r²SCAN run on Pt2Si [I4/mmm], at 1.5 GPa finished: average volume per atom = 15.3 Å³ per atom; vs experiment: Pt2Si (I4/mmm) at ambient pressure: volume 15.49 Å³/atom (diffraction)
PW91 run on hcp Y, at 1.5 GPa finished: average volume per atom = 31.4 Å³ per atom; vs experiment: Y (P63/mmc) at ambient pressure: volume 33.18 Å³/atom (diffraction)
GGA-PBE run on ordered CdS0.5Te0.5 [P-4m2, #115] finished: average volume per atom = 31.4 Å³ per atom
r²SCAN run on α-LiAlO2 [R-3m, #166] finished: average volume per atom = 8.0 Å³ per atom; vs experiment: LiAlO2 (P41212): volume 10.43 Å³/atom (345 K, diffraction)
PET-OMat-S (machine-learned potential) run on Na3As-type Li3P, +1% biaxial strain in the (11-20) plane finished: average volume per atom = 14.9 Å³ per atom; vs experiment: unstrained Li3P (P63/mmc): volume 14.63 Å³/atom (167 K, diffraction)
r²SCAN run on MoRhSi [Pnma, #62], no spin finished: average volume per atom = 13.9 Å³ per atom
GGA-PBE run on Zn2SiGeAs4 [I-4, #82] finished: average volume per atom = 22.9 Å³ per atom
r²SCAN run on HfSnB [P-6m2, #187] finished: average volume per atom = 16.6 Å³ per atom
PET-MAD-S 1.6 (machine-learned potential) run on bcc Li, at 0.5 GPa finished: average volume per atom = 20.5 Å³ per atom; vs experiment: Li (Im-3m) at ambient pressure: volume 21.61 Å³/atom (293 K, diffraction)
PBE+U run on SrAgCrF6 [P-31c, #163] finished: average volume per atom = 16.2 Å³ per atom
r²SCAN run on BaPr2NiO5 [Immm, #71] finished: average volume per atom = 15.1 Å³ per atom; vs experiment: volume 14.85 Å³/atom (diffraction)
PET-OMat-S (machine-learned potential) run on Tl [P63/mmc], at 1 GPa finished: average volume per atom = 30.4 Å³ per atom; vs experiment: Tl (P63/mmc) at ambient pressure: volume 28.57 Å³/atom (297 K, diffraction)
GGA-PBEsol run on VSe [P63/mmc, #194] (remark: not the ground state) finished: average volume per atom = 16.6 Å³ per atom; vs experiment: volume 16.59 Å³/atom (diffraction)
r²SCAN+rVV10 run on Na3B3O4(OH)4 [Cc] finished: average volume per atom = 9.2 Å³ per atom; vs experiment: volume 9.50 Å³/atom (293 K, diffraction)
PET-MAD-S 1.6+D3(BJ) (machine-learned potential) run on ordered Mg0.5Zn0.5Se [P3m1, #156], +2% biaxial strain in the (0001) plane finished: average volume per atom = 24.7 Å³ per atom
HSE06+D3 run on PTeI [R3m, #160] finished: average volume per atom = 27.7 Å³ per atom